Computed values

crystal	space group	case	functional	result	experiment
B2 RhAl	-	-	DFT (LDA)	mean coefficient of linear thermal expansion at T = 300 K 8.329 10⁻⁶/K; Grüneisen parameter at 300 K 1.965; Cp (300 K) 45.22 J/(mol K); S(298.15 K) 49.40 J/(mol K)	-
HfAu2Al	Fm-3m	-	DFT-PBEsol	lowest optical-branch frequency at the BZ center (negative for an imaginary mode) 83.43 cm⁻¹; mean coefficient of linear thermal expansion at T = 300 K 11.44 10⁻⁶/K; Grüneisen parameter at 300 K 2.367; Cp (300 K) 99.72 J/(mol K); S(298.15 K) 189.04 J/(mol K)	-
TcCdB4	Pbam	-	a learned potential, quasi-harmonic to first order, at constant pressure, on a structure that the potential relaxed and DFT didn't	constant-pressure heat capacity at 300 K from a machine-learning potential 102.6 J/(mol K)	-
antifluorite Na2O	-	-	DFT-PBEsol	mean coefficient of linear thermal expansion at T = 300 K 25.95 10⁻⁶/K; Grüneisen parameter at 300 K 1.451; Cp (300 K) 69.15 J/(mol K); S(298.15 K) 75.09 J/(mol K)	heat capacity 69.09 J/(mol K) (298.15 K, evaluated compilation), standard entropy 75.06 J/(mol K) (298.15 K)
NaPdPCl6	P1	temperature: 300	self-consistent phonons (a learned potential corrected by r2SCAN+rVV10, on DFT's structure as the potential relaxed it when warm)	SCPH phonon free energy at 300 K using a machine-learned potential corrected to r2SCAN -22.7 meV atom⁻¹; lattice vibrational entropy at T = 300 K (SCPH, ML force field corrected to r2SCAN) 315.0 J/(mol K); anharmonicity measure σ^A at 300 K without zero-point motion (SCPH, r2SCAN-corrected potential) 0.27	-
wurtzite BP	-	-	DFT (LDA)	S(298.15 K) 19.720 J/(mol K)	BP (F-43m): standard entropy 27 J/(mol K)
YbHgSn	P63mc	element: Hg	r2SCAN, harmonic, at constant volume	lattice specific heat at 298 K in the harmonic approximation (r2SCAN) 73.5 J/(mol K)	-
SnSi3	P3m1	-	DFT-PBEsol	lowest optical-branch frequency at the BZ center (negative for an imaginary mode) 65.75 cm⁻¹; mean coefficient of linear thermal expansion at T = 300 K 2.605 10⁻⁶/K; basal-plane linear expansion coefficient α_⊥ at 300 K 2.358 10⁻⁶/K; c-axis coefficient of thermal expansion (CTE) at 300 K 3.098 10⁻⁶/K; Grüneisen parameter at 300 K 0.378; Cp (300 K) 85.52 J/(mol K)	-
beta1-Ni3Si	-	-	DFT-PBEsol	lowest optical-branch frequency at the BZ center (negative for an imaginary mode) 208.8 cm⁻¹; mean coefficient of linear thermal expansion at T = 300 K 10.70 10⁻⁶/K; Grüneisen parameter at 300 K 2.114; Cp (300 K) 92.44 J/(mol K); S(298.15 K) 100.80 J/(mol K)	linear thermal expansion coefficient 9 10⁻⁶/K (293 to 643 K)
BaGaGeH	P3m1	-	DFT-PBEsol	lowest optical-branch frequency at the BZ center (negative for an imaginary mode) 105.2 cm⁻¹; mean coefficient of linear thermal expansion at T = 300 K 13.45 10⁻⁶/K; basal-plane linear expansion coefficient α_⊥ at 300 K 10.84 10⁻⁶/K; c-axis coefficient of thermal expansion (CTE) at 300 K 18.67 10⁻⁶/K; Grüneisen parameter at 300 K 1.208; Cp (300 K) 78.72 J/(mol K)	-
ThRhSb	F-43m	-	r2SCAN+rVV10, harmonic	vibrational entropy S_vib at 298 K (r2SCAN) 123.9 J/(mol K); r2SCAN minimum phonon frequency ω_min over cell-doubling modes (< 0 if imaginary) 73 cm⁻¹; r2SCAN wavenumber of the highest optical mode at Γ excluding the non-analytical term 152 cm⁻¹; mean vibrational frequency from the r²SCAN functional 115 cm⁻¹; phonon zero-point energy computed with the r2SCAN functional 21.4 meV atom⁻¹; ratio of the frequencies just above and just below the lowest phonon gap in r2SCAN (1 for a gapless spectrum) 1	-
PbSnTe2	R-3m	-	PET-OMAD-S (machine-learned potential)	lowest optical-branch frequency at the BZ center (negative for an imaginary mode) 35.60 cm⁻¹; mean coefficient of linear thermal expansion at T = 300 K 32.37 10⁻⁶/K; basal-plane linear expansion coefficient α_⊥ at 300 K -1.330 10⁻⁶/K; c-axis coefficient of thermal expansion (CTE) at 300 K 99.78 10⁻⁶/K; Grüneisen parameter at 300 K 3.024; Cp (300 K) 107.32 J/(mol K)	-
K4ZnAs2	R-3m	-	DFT-PBEsol	mean coefficient of linear thermal expansion at T = 300 K 26.76 10⁻⁶/K; basal-plane linear expansion coefficient α_⊥ at 300 K 34.19 10⁻⁶/K; c-axis coefficient of thermal expansion (CTE) at 300 K 11.88 10⁻⁶/K; Grüneisen parameter at 300 K 1.170; Cp (300 K) 174.51 J/(mol K); S(298.15 K) 316.26 J/(mol K)	-
Cd4Se3S	P-43m	-	DFT-PBEsol	mean coefficient of linear thermal expansion at T = 300 K 3.904 10⁻⁶/K; Grüneisen parameter at 300 K 0.442; Cp (300 K) 191.04 J/(mol K); S(298.15 K) 330.88 J/(mol K)	-
PbCl2	Fm-3m	-	PBEsol, harmonic	upper bound over lower bound of the lowest phononic bandgap from DFT-PBEsol (taken as 1 without a gap) 1; harmonic ZPVE at the GGA-PBEsol level 19.9 meV atom⁻¹; harmonic lattice entropy at 298 K from PBEsol phonons 136.8 J/(mol K)	PbCl2 (orthorhombic, Pnma): standard entropy 136 J/(mol K)
PbGeTeO6	P312	-	PBEsol, harmonic	upper bound over lower bound of the lowest phononic bandgap from DFT-PBEsol (taken as 1 without a gap) 1.03; harmonic ZPVE at the GGA-PBEsol level 67.4 meV atom⁻¹; harmonic lattice entropy at 298 K from PBEsol phonons 188.1 J/(mol K)	-
ThOsBr	P-3m1	-	PBEsol, harmonic	upper bound over lower bound of the lowest phononic bandgap from DFT-PBEsol (taken as 1 without a gap) 1; harmonic ZPVE at the GGA-PBEsol level 16.7 meV atom⁻¹; harmonic lattice entropy at 298 K from PBEsol phonons 145.8 J/(mol K)	-
NbAs	I41md	at 10 GPa	PET-OMAD-S (machine-learned potential)	lowest optical-branch frequency at the BZ center (negative for an imaginary mode) 150.8 cm⁻¹; mean coefficient of linear thermal expansion at T = 300 K 6.674 10⁻⁶/K; Grüneisen parameter at 300 K 1.724; Cp (300 K) 45.72 J/(mol K); S(298.15 K) 52.92 J/(mol K)	NbAs (Weyl semimetal phase, I41md) at ambient pressure: heat capacity 46.08 J/(mol K) (single crystal, 300 K, thermal relaxation calorimetry)
In2GaN3	P-3m1	-	PET-OMAD-S (machine-learned potential)	S(298.15 K) 142.08 J/(mol K)	-
CaCl2	I4/m	-	r2SCAN, harmonic	ratio of the frequencies just above and just below the lowest phonon gap in r2SCAN (1 for a gapless spectrum) 1; phonon zero-point energy computed with the r2SCAN functional 29.7 meV atom⁻¹; vibrational entropy S_vib at 298 K (r2SCAN) 107.4 J/(mol K); lattice specific heat at 298 K in the harmonic approximation (r2SCAN) 70.5 J/(mol K)	CaCl2 (Pnnm): standard entropy 105 J/(mol K) (298 K), heat capacity 72.9 J/(mol K) (298.15 K, evaluated compilation)
TlAlF4	C2/c	-	PBEsol, harmonic	upper bound over lower bound of the lowest phononic bandgap from DFT-PBEsol (taken as 1 without a gap) 1; harmonic ZPVE at the GGA-PBEsol level 52.4 meV atom⁻¹; harmonic lattice entropy at 298 K from PBEsol phonons 170.4 J/(mol K); constant-volume heat capacity at 298 K (PBEsol, harmonic approximation) 123.6 J/(mol K)	-
La2CeO4S	R-3m	-	PBEsol, quasi-harmonic to first order, at constant pressure	isobaric heat capacity C_p at 300 K (PBEsol) 176.0 J/(mol K)	-
Cs2SiSb2	Ibam	-	a learned potential, harmonic, at constant volume, on a structure that the potential relaxed and DFT didn't	harmonic vibrational heat capacity at T = 298 K using a machine-learning force field (MLFF) 119.0 J/(mol K)	-
Nb3AsTe3	P63/m	-	r2SCAN, harmonic	vibrational entropy S_vib at 298 K (r2SCAN) 243.6 J/(mol K); r2SCAN minimum phonon frequency ω_min over cell-doubling modes (< 0 if imaginary) 29 cm⁻¹; r2SCAN wavenumber of the highest optical mode at Γ excluding the non-analytical term 247 cm⁻¹; mean vibrational frequency from the r²SCAN functional 157 cm⁻¹; phonon zero-point energy computed with the r2SCAN functional 29.1 meV atom⁻¹; r2SCAN most negative phonon frequency (0 if no imaginary modes) 0 cm⁻¹	-
SrPd5	P6/mmm	-	PET-OMAD-S (machine-learned potential)	lowest optical-branch frequency at the BZ center (negative for an imaginary mode) 66.05 cm⁻¹; mean coefficient of linear thermal expansion at T = 300 K 11.73 10⁻⁶/K; Grüneisen parameter at 300 K 1.985; Cp (300 K) 146.70 J/(mol K); S(298.15 K) 230.58 J/(mol K)	-
Au2InSn3	Pn-3m	-	r2SCAN, harmonic, at constant volume	lattice specific heat at 298 K in the harmonic approximation (r2SCAN) 147.0 J/(mol K)	-
RbWMo2S3	Pm	-	PBEsol, harmonic	upper bound over lower bound of the lowest phononic bandgap from DFT-PBEsol (taken as 1 without a gap) 1.04; harmonic ZPVE at the GGA-PBEsol level 38.2 meV atom⁻¹; harmonic lattice entropy at 298 K from PBEsol phonons 211.4 J/(mol K)	-
SrAg2Si2	I4/mmm	-	PBEsol, quasi-harmonic to first order, at constant pressure	isobaric heat capacity C_p at 300 K (PBEsol) 120.5 J/(mol K)	-
beta-brass (CuZn)	-	-	DFT-PBEsol	mean coefficient of linear thermal expansion at T = 300 K 17.82 10⁻⁶/K; Grüneisen parameter at 300 K 2.315; Cp (300 K) 49.60 J/(mol K); S(298.15 K) 72.20 J/(mol K)	heat capacity 49.2 J/(mol K) (298 K)
Na2LiBr3	P-3m1	-	r2SCAN, quasi-harmonic to first order, at constant pressure	r2SCAN isobaric heat capacity at 300 K 157.2 J/(mol K)	-
rocksalt ScS	Fm-3m	-	DFT (LDA)	mean coefficient of linear thermal expansion at T = 300 K 11.39 10⁻⁶/K; Grüneisen parameter at 300 K 1.813; Cp (300 K) 45.80 J/(mol K); S(298.15 K) 50.72 J/(mol K)	-
Ca3Y5P4	R-3m	element: Ca	PBEsol, harmonic	upper bound over lower bound of the lowest phononic bandgap from DFT-PBEsol (taken as 1 without a gap) 1.04; harmonic ZPVE at the GGA-PBEsol level 33.3 meV atom⁻¹; harmonic lattice entropy at 298 K from PBEsol phonons 390 J/(mol K); average Ca vibrational frequency (PBEsol) 111 cm⁻¹; average force constant of the Ca atoms from DFT-PBEsol 31 N/m	-